First-principles data

La2Rh5Ga2Sn (P4/mbm) by r2SCAN -> ρλ along the worst axis 45.3 ×10⁻¹⁶ Ω m²
BaNb3O7N (Cm) by r2SCAN shifted to the HSE06 gap -> b-axis refractive index at 589 nm 2.18, refractive index at 39° from [001] at a wavelength of 589 nm 2.26, refractive index at 589 nm for light polarized at 40° to a 2.32
Si0.88Zr0.12O0.32N1.12 glass by r2SCAN+rVV10 (remark: a learned potential made the glass) -> optical dielectric constant 4.24, relative permittivity εr (static) 10.4
BaMnPtO6 (P312), at 300 K by r2SCAN -> lattice component of thermal conductivity (κl) 6.0 W m⁻¹ K⁻¹, lattice contribution to thermal conductivity in the isotopically pure limit 6.1 W m⁻¹ K⁻¹, lattice contribution to the thermal conductivity with 100 nm grains 4.6 W m⁻¹ K⁻¹, lattice thermal diffusivity 2.8 mm²/s, CV 2.19 MJ/(m³ K), heat-capacity-weighted anharmonic phonon linewidth as a percentage of frequency 1.2
CaInVF6 (P312) by WC -> total magnetic moment per atom 0.22 Bohr magnetons per atom
Tm2NiAs2 (P63/mmc) by r2SCAN+SOC (remark: The undoped crystal's own electrons and holes change the coefficient by 10 μV/K or more up to 10²¹ per cm³ at 300 K, up to 10²¹ at 600 K and up to 10²¹ at 900 K, and the second set's often at heavier doping and lower temperature too. Those values, of which some even have their sign reversed, hang on the overlap, and on giving electrons and holes the same relaxation time. r2SCAN can close a real gap. In the DFT code and without spin-orbit coupling, HSE06 gives these bands no gap) -> thermopower S (undoped, a direction, 300 K) -9 μV/K, thermopower S (undoped, a direction, 600 K) -16 μV/K, thermopower S (undoped, a direction, 900 K) -19 μV/K, intrinsic Seebeck coefficient along the c axis at 300 K -13 μV/K, intrinsic Seebeck coefficient along the c axis at 600 K -31 μV/K, intrinsic Seebeck coefficient along the c axis at 900 K -51 μV/K
SrMgP3O2N5 (P21/c), Pm on Sr's site by r2SCAN with HSE06 band edges -> ZPL energy for hole capture by the 0 charge state 4.35 eV, Franck–Condon relaxation energy on hole trapping by the 0 charge state 0.97 eV, mean phonon energy ħω for hole capture at q = 0 65 meV, crossing-point barrier for nonradiative multiphonon hole capture by the center in charge state 0 2.97 eV, Eem (radiative h⁺ capture, initial charge 0) 3.39 eV, FWHM at 300 K of the luminescence from hole capture by a centre of charge 0 0.64 eV
ReTeSCl4 (I-4) by r2SCAN+rVV10 shifted to the HSE06 gap -> ordinary-ray index of refraction at a wavelength of 589 nm 2.48, refractive index at 589 nm for light polarized along c 2.41
Zr5Al3C (P63/mcm) by r2SCAN -> density of states at the Fermi energy 0.69 per eV per atom
HT-lithium cobalt oxide by PBE -> bulk modulus K 147 GPa [experiment: bulk modulus 141 GPa (layered rhombohedral (O3), powder, 300 K, high-pressure synchrotron XRD)]
GdRh3B2 (P6/mmm) by r2SCAN -> local magnetic moment on Gd 7.18 Bohr magnetons, local magnetic moment on Rh -0.03 Bohr magnetons
NaMg2TcN4 (Pmn21) by r2SCAN -> principal EFG component Vzz at the Na site -0.81 ×10²¹ V/m², Na-site field-gradient asymmetry parameter 0.23, absolute value of the nuclear quadrupole coupling constant of sodium 2.05 MHz, maximum sodium nuclear quadrupole resonance (NQR) frequency 1.03 MHz, principal EFG component Vzz at the Mg site -0.81 ×10²¹ V/m², Mg-site field-gradient asymmetry parameter 0.68